Simulation summary

Formula & Symmetry & System & Functional & Remark & Result & measured \\
\hline
MnP-type platinum silicide & - & - & DFT-LDA & - & V/N 14.7 Å^3/atom & volume 14.95 Å³/atom (diffraction) \\
D022-Ga3Ti & I4/mmm, #139 & +1% biaxial strain in the (001) plane & GGA-PBEsol & - & DOS near EF (about ±0.2 eV) 0.379 states/eV per atom; average electron speed at the Fermi level 5.280 10⁵ m/s; free-carrier plasma energy averaged over all directions 4.549 eV; basal-plane Drude plasma energy ħω_p 4.692 eV; free-carrier plasma energy in the c direction 4.250 eV; bulk resistivity × MFP, directional mean 14.41 10⁻¹⁶ Ω m² & - \\
zinc-blende gallium nitride & - & - & GW (G₀W₀@LDA) & - & theoretical band gap 3.07 eV & band gap 3.28 eV (zincblende) \\
TiPdGe & F-43m & - & GGA-PBEsol & without LO-TO splitting & highest optical phonon frequency at Γ 250 1/cm & - \\
TiNb2C3 & P-3m1, #164 & - & SevenNet-0 (machine-learned potential) & without LO-TO splitting & highest optical phonon frequency at Γ 583 1/cm & - \\
cubic cadmium telluride & - & -2% uniaxial strain along [111] & PBE0 & - & theoretical direct band gap 2.072 eV & unstrained CdTe (F-43m): band gap 1.5 eV (bulk) \\
HfVI6 & P-31m & - & r2SCAN+rVV10 & - & magnetic moment 0.00 μB/atom & - \\
B1 titanium carbide & - & +1.6% biaxial strain in the (001) plane, other dimensions held & GGA-PBEsol & - & DOS near EF (about ±0.2 eV) 0.153 states/eV per atom; average electron speed at the Fermi level 5.618 10⁵ m/s; free-carrier plasma energy averaged over all directions 3.507 eV; basal-plane Drude plasma energy ħω_p 3.533 eV; free-carrier plasma energy in the c direction 3.455 eV; bulk resistivity × MFP, directional mean 24.64 10⁻¹⁶ Ω m² & - \\
CuKP & P-6m2, #187 & - & r2SCAN meta-GGA & - & V/N 22.5 Å^3/atom & - \\
BiLi2AsF12 & P-1, #2 & +0.5% uniaxial strain along [001] & vdW-DF & - & theoretical band gap 2.58 eV & - \\
NiV2Br6 & P2/m & - & r2SCAN+rVV10 & the magnetic order is undecided & magnetic moment 0.00 μB/atom & - \\
CsLa2BiO6 & F-43m & - & r2SCAN meta-GGA & - & D_calc 6.94 g/cc; energy relative to competing phases 289 meV atom⁻¹; E_coh per atom 5.01 eV/atom & - \\
Ga2InP2As & Cm, #8 & - & GGA-PBEsol & doubtful & direction-averaged optical dielectric constant 12.19; long-wavelength refractive index n∞ averaged over polarisation directions 3.492 & - \\
NbTa2TiGe4 & I-4m2, #119 & - & r2SCAN meta-GGA & - & V/N 17.8 Å^3/atom & - \\
BaCoNi4As3 & Cmcm & - & r2SCAN meta-GGA & - & magnetic moment 0.00 μB/atom & - \\
U2LaTe6 & Immm, #71 & - & GGA-PBE & - & maximum atomic magnetic moment μ_max 2.33 μB; magnetic polarization J 0.00 T; Fermi-level spin polarization magnitude 0.0 % & - \\
Al3GaN4 & P-4m2, #115 & -1.2% biaxial strain in the (110) plane & GGA-PBEsol & - & wavenumber of the lowest-lying optical phonon at the Brillouin zone centre (negative if imaginary) 183.1 1/cm & - \\
L10 FeNi & P4/mmm, #123 & - & GGA-PBE & - & magnetic moment 1.64 μB/atom & Fe0.5Ni0.5 (alloy, Fm-3m): saturation moment per atom 1.65 μB (magnetisation) \\
ZnMgO2 & P3m1, #156 & at 5 GPa & r2SCAN meta-GGA & - & wavenumber of the lowest-lying optical phonon at the Brillouin zone centre (negative if imaginary) 132.3 1/cm; direction-averaged optical dielectric constant 3.406; long-wavelength refractive index n∞ averaged over polarisation directions 1.846 & - \\
(11-20)-oriented WZrCu2O6 surface & R-3, #148 & 10.4 Å film & GGA-PBEsol & - & surface ionization potential (IP) 5.67 eV & - \\
KSbP2S6 & P21, #4 & - & r2SCAN meta-GGA & - & D_calc 2.68 g/cc; energy relative to competing phases -25 meV atom⁻¹; E_coh per atom 3.37 eV/atom & - \\
CoNiSi2 & P4/mmm, #123 & - & DFT-LDA & without LO-TO splitting & highest optical phonon frequency at Γ 403 1/cm & - \\
orthorhombic manganese phosphide & - & double counting: fixed, kelvin: 600 & PBEsol+DMFT at 600 K with a fixed double counting & - & magnetic-ion character at the poorer band edge in DMFT, set to 0 if gapless or if a wide band determines the gap 0.0 % & - \\
ZnMgSSe & Pmm2, #25 & +0.8% biaxial strain in the (010) plane & GGA-PBEsol & - & longest Se–X distance (X = first-shell neighbor) 2.549 Å; out-of-plane strain ε⊥ for the (010) orientation -0.668 % & - \\